Computed values

* cubic Laves phase LaAl2 (Fd-3m): GGA-PBEsol softest optical mode frequency at q = 0 (negative if unstable) 105.6 cm⁻¹, linear CTE α_avg (300 K) 11.50 ×10⁻⁶ K⁻¹, Grüneisen γ(300 K) 1.365, heat capacity C_p at 300 K 72.18 J/(mol K), third-law entropy at 298.15 K 97.08 J/(mol K) [lab value: heat capacity 73.71 J/(mol K) (298 K), standard entropy 23.6 cal/(mol K) (298 K)]
* plumbous fluoride (PbF2) (No. 225), P = 5 GPa: GGA-PBEsol softest optical mode frequency at q = 0 (negative if unstable) 142.4 cm⁻¹, linear CTE α_avg (300 K) 14.95 ×10⁻⁶ K⁻¹, Grüneisen γ(300 K) 1.865, heat capacity C_p at 300 K 71.73 J/(mol K), third-law entropy at 298.15 K 102.81 J/(mol K) [lab value: PbF2 (Fm-3m) at ambient pressure: linear thermal expansion coefficient 28.5 10⁻⁶/K (300 K); PbF2 (beta, Fm-3m) at ambient pressure: heat capacity 74.27 J/(mol K) (298.15 K), standard entropy 114.43 J/(mol K); PbF2 (fluorite, Fm-3m) at ambient pressure: Grüneisen parameter 2.08 (thermal expansion data)]
* SrZnSbF (No. 129): GGA-PBEsol softest optical mode frequency at q = 0 (negative if unstable) 42.42 cm⁻¹, linear CTE α_avg (300 K) 17.44 ×10⁻⁶ K⁻¹, Grüneisen γ(300 K) 1.389, heat capacity C_p at 300 K 97.28 J/(mol K), third-law entropy at 298.15 K 152.04 J/(mol K)
* PtCu2 (No. 71): PET-OMAD-S (machine-learned potential) softest optical mode frequency at q = 0 (negative if unstable) 128.9 cm⁻¹, linear CTE α_avg (300 K) 15.21 ×10⁻⁶ K⁻¹, Grüneisen γ(300 K) 2.707, heat capacity C_p at 300 K 74.01 J/(mol K), third-law entropy at 298.15 K 107.40 J/(mol K)
* hcp Y (P63/mmc): GGA-PBEsol softest optical mode frequency at q = 0 (negative if unstable) 89.57 cm⁻¹, linear CTE α_avg (300 K) 7.252 ×10⁻⁶ K⁻¹, Grüneisen γ(300 K) 0.675, heat capacity C_p at 300 K 25.75 J/(mol K), third-law entropy at 298.15 K 44.47 J/(mol K) [lab value: linear thermal expansion coefficient 10.8 10⁻⁶/K (mean coefficient), Grüneisen parameter 1, heat capacity 25.3 J/(mol K) (hexagonal, 298 K), standard entropy 10.62 cal/(mol K) (SOL-A, 298 K)]
* Al2BAs3 (No. 156): GGA-PBEsol softest optical mode frequency at q = 0 (negative if unstable) 61.70 cm⁻¹, linear CTE α_avg (300 K) 4.486 ×10⁻⁶ K⁻¹, α_⊥c(300 K) 5.766 ×10⁻⁶ K⁻¹, linear thermal expansion coefficient parallel to the c axis at 300 K 1.926 ×10⁻⁶ K⁻¹, Grüneisen γ(300 K) 0.619, heat capacity C_p at 300 K 127.08 J/(mol K)
* Ta2NbN3 (No. 187): GGA-PBEsol softest optical mode frequency at q = 0 (negative if unstable) 131.8 cm⁻¹, linear CTE α_avg (300 K) 4.130 ×10⁻⁶ K⁻¹, α_⊥c(300 K) 4.229 ×10⁻⁶ K⁻¹, linear thermal expansion coefficient parallel to the c axis at 300 K 3.934 ×10⁻⁶ K⁻¹, Grüneisen γ(300 K) 1.528, heat capacity C_p at 300 K 111.42 J/(mol K)
* CuAu-ordered Ga0.5Al0.5N: GGA-PBEsol softest optical mode frequency at q = 0 (negative if unstable) 251.5 cm⁻¹, linear CTE α_avg (300 K) 3.416 ×10⁻⁶ K⁻¹, Grüneisen γ(300 K) 0.795, heat capacity C_p at 300 K 33.12 J/(mol K), third-law entropy at 298.15 K 26.82 J/(mol K)